Simulation summary

Calculations on MgCdSn2Bi4 in I-4 with r²SCAN yield a volume per atom of 38.0 Å³ per atom.
With PBEsol, we obtain for scheelite-type calcium molybdenum oxide a volume per atom of 12.7 Å³ per atom. When it is measured, the volume is 12.98 Å³/atom (diffraction).
With r²SCAN, we obtain for SrAg3Ge in P4/nmm, no. 129 a volume per atom of 22.3 Å³ per atom.
With r²SCAN, we obtain for Lu8ZnAl4O18 in P21, no. 4 (ISPIN = 1) a volume per atom of 12.8 Å³ per atom.
Calculations on Ag2RhCu in P4mm, no. 99 with optB88-vdW yield a volume per atom of 15.3 Å³ per atom.
With SevenNet-0 (machine-learned potential), we obtain for Ba3Ti2O7 in Fmm2, no. 42 a volume per atom of 15.0 Å³ per atom.
Calculations on Co2Ag2CuRh in C2/m with r²SCAN yield a volume per atom of 14.0 Å³ per atom.
With r2SCAN+rVV10, we obtain for C10H12CuN6S2 in P21/c, no. 14 a volume per atom of 10.6 Å³ per atom.
With r²SCAN, we obtain for Pd5GeAs in P4/mmm, no. 123 a volume per atom of 15.5 Å³ per atom.
Calculations on Sc4PdPt3Zn2 in Cm, no. 8 with r²SCAN yield a volume per atom of 18.0 Å³ per atom.
Calculations on CaCoNiGe2 in I-4m2 with LDA (remark: doubtful) yield a volume per atom of 15.3 Å³ per atom.
With r²SCAN, we obtain for SrRu2Ge2 in I4/mmm, no. 139 a volume per atom of 19.3 Å³ per atom.
Calculations on WPt4 in I4/m, no. 87 with r²SCAN yield a volume per atom of 15.2 Å³ per atom.
With r²SCAN, we obtain for TaW2Mo in P1, no. 1 a volume per atom of 16.3 Å³ per atom.
Calculations on TlAcI in P-3m1 with r2SCAN+rVV10 yield a volume per atom of 39.5 Å³ per atom.
Calculations on wolframite-type gallium orthotantalate ((001)-plane biaxial strain: +2%) with r²SCAN yield a volume per atom of 10.9 Å³ per atom.
Calculations on PbLaBr5 in P21/m with r2SCAN+rVV10 yield a volume per atom of 33.5 Å³ per atom.
With sX-LDA, we obtain for Sn2HfSiO6 in R3, no. 146 ((0001)-plane biaxial strain: -2%) a volume per atom of 14.3 Å³ per atom.
With r2SCAN+rVV10, we obtain for Rb2Pt3Te4 in Fmmm, no. 69 a volume per atom of 30.9 Å³ per atom.
Calculations on huntite-type yttrium chromium borate with r2SCAN+U yield a volume per atom of 9.7 Å³ per atom.
Calculations on Y3ScPt4Sb4 in P-43m with PET-OMAD-S (machine-learned potential) yield a volume per atom of 22.7 Å³ per atom.
Calculations on RhPt2Cu4Ni in I4/mmm, no. 139 ((001)-plane biaxial strain: -0.5%) with r2SCAN+SOC yield a volume per atom of 12.7 Å³ per atom.
Calculations on C7H8O3 in P21/c, no. 14 with r2SCAN+rVV10 yield a volume per atom of 8.3 Å³ per atom.
With r²SCAN, we obtain for LaMgAuSn in F-43m, no. 216 a volume per atom of 25.0 Å³ per atom.
With SevenNet-0 (machine-learned potential), we obtain for BaCuIn3 in Pm-3m, no. 221 a volume per atom of 28.6 Å³ per atom.
With r²SCAN, we obtain for Cs2Rb2BeAsP in R3m a volume per atom of 39.9 Å³ per atom.
Calculations on B20 cobalt monogermanide with r²SCAN yield a volume per atom of 12.1 Å³ per atom.
Calculations on manganous ferrite in R-3, no. 148 with r2SCAN+U yield a volume per atom of 14.2 Å³ per atom. In experiments on MnFe2O4 (Fd-3m), the volume is 10.96 Å³/atom (diffraction).
With LDA, we obtain for FePtNi in I4mm (+1.6% biaxial strain in the (110) plane) a volume per atom of 12.2 Å³ per atom.
With MACE-MPA-0+D3(BJ) (machine-learned potential), we obtain for barium zinc oxide in P3121, no. 152 (-2.4% [0001] uniaxial strain) a volume per atom of 17.1 Å³ per atom. In the lab, unstrained BaZnO2 (P3121) shows a volume of 17.00 Å³/atom (diffraction).
With PET-MAD-S 1.6 (machine-learned potential), we obtain for Zn4SSe2Te in Pmm2, no. 25 (at 1 gigapascals) a volume per atom of 22.9 Å³ per atom.
Calculations on Ni2Pd3 in P-1, no. 2 with r²SCAN yield a volume per atom of 13.5 Å³ per atom.